| formula | space group | theory | result | measured |
|---|---|---|---|---|
| hexagonal ScW2 | P6_3/mmc, #194 | r²SCAN | ΔE_hull 102 meV per atom; cohesive energy per atom 6.55 eV/atom; DOS(E_F) 1.12 per eV per atom; bare linear specific-heat coefficient γ_b 7.92 mJ/(mol K²); crystal density 12.41 g/cc; formation energy with SOC 0.115 eV/atom | - |
| monoclinic BaFeN3 | C2/m, #12 | r²SCAN | ΔE_hull 146 meV per atom; cohesive energy per atom 4.61 eV/atom; DOS(E_F) 0.19 per eV per atom; bare linear specific-heat coefficient γ_b 2.30 mJ/(mol K²); crystal density 4.15 g/cc | - |
| Ce6C2NCl3 | C2/m | r²SCAN | ΔE_hull 0.0 meV per atom; cohesive energy per atom 5.42 eV/atom; DOS(E_F) 0.77 per eV per atom; bare linear specific-heat coefficient γ_b 21.7 mJ/(mol K²); crystal density 6.35 g/cc | - |
| LaCo9Si4 | I4/mcm | r²SCAN | ΔE_hull 0.0 meV per atom; cohesive energy per atom 5.04 eV/atom; DOS(E_F) 0.39 per eV per atom; bare linear specific-heat coefficient γ_b 13.0 mJ/(mol K²); crystal density 7.49 g/cc | Sommerfeld coefficient = 200 mJ/(mol K²) (roughly, from the heat capacity, on a polycrystal) |
| YSn | Cmcm | r²SCAN | ΔE_hull 0.0 meV per atom; cohesive energy per atom 4.54 eV/atom; DOS(E_F) 0.53 per eV per atom; bare linear specific-heat coefficient γ_b 2.48 mJ/(mol K²); crystal density 6.26 g/cc; formation energy with SOC -0.855 eV/atom | - |
| Ag6Au5Sb | Immm | r²SCAN | ΔE_hull 39 meV per atom; cohesive energy per atom 3.11 eV/atom; DOS(E_F) 0.26 per eV per atom; bare linear specific-heat coefficient γ_b 7.3 mJ/(mol K²); crystal density 13.48 g/cc; formation energy with SOC -0.028 eV/atom | - |
| Ca8AuSn2 | C2/m | r²SCAN | ΔE_hull 50 meV per atom; cohesive energy per atom 2.97 eV/atom; DOS(E_F) 0.40 per eV per atom; bare linear specific-heat coefficient γ_b 10.2 mJ/(mol K²); crystal density 3.56 g/cc; formation energy with SOC -0.555 eV/atom | - |
| tetragonal Zr2Ir2Au | P4/mbm, #127 | r²SCAN | ΔE_hull 62 meV per atom; cohesive energy per atom 6.59 eV/atom; DOS(E_F) 0.53 per eV per atom; bare linear specific-heat coefficient γ_b 6.25 mJ/(mol K²); crystal density 13.85 g/cc; formation energy with SOC -0.771 eV/atom | - |